First-principles data

We ran r2SCAN on Fe$_4$Ni$_7$Rh in P-1 and found that its atomic volume is 11 Å3/atom.

When Cd$_4$PbS$_3$Te$_2$ in Cm is calculated with PBEsol, the atomic volume is 30 Å3/atom.

We ran r2SCAN on GdZnSbO in P4/nmm and found that its atomic volume is 20 Å3/atom.

We ran r2SCAN on Y(SH)$_3$ in P6$_3$/m and found that its atomic volume is 16 Å3/atom.

When SrMg$_2$ZnSi in I4mm is calculated with r2SCAN, the atomic volume is 23 Å3/atom.

When CsKLiSb in P2$_1$/m is calculated with PBEsol, the atomic volume is 38 Å3/atom.

When Y3Cu2In3 in P-62m is calculated with HSE06, the atomic volume is 23 Å3/atom.

We ran r2SCAN on thallium(I) metavanadate (TlVO$_3$) in Pbcm and found that its atomic volume is 17 Å3/atom.

We ran PBEsol on KInMo2O8 in P-3m1 and found that its atomic volume is 18 Å3/atom. Experimentally, KInMo2O8 (Pnma) has a volume of 15.81 Å³/atom (diffraction).

We ran r2SCAN on CsNa2AgO2 in Fmmm and found that its atomic volume is 19 Å3/atom.

When RbBiNiBr$_6$ in P312 is calculated with r2SCAN+U+rVV10, the atomic volume is 35 Å3/atom.

When Nb$_2$MoO$_6$ in P4$_2$/n is calculated with r2SCAN, the atomic volume is 12 Å3/atom.

We ran r2SCAN on La$_3$Ag$_2$Al$_7$ in R-3m and found that its atomic volume is 21 Å3/atom.

When ZrTiAsP in P63mc is calculated with r2SCAN, the atomic volume is 18 Å3/atom.

We ran r2SCAN+D3(BJ)-ATM on K2Tl3 in I4/mmm and found that its atomic volume is 38 Å3/atom.

We ran r2SCAN+rVV10 on CaPb$_3$I$_2$Br$_6$ in C2/m and found that its atomic volume is 37 Å3/atom.